First-principles data

Formula	Symmetry	lab value	Theory	Volume [Å³ per atom]
monoclinic CuF₂	P2₁/c, #14	volume = 11.57 Å³/atom (diffraction)	r2SCAN0	11.3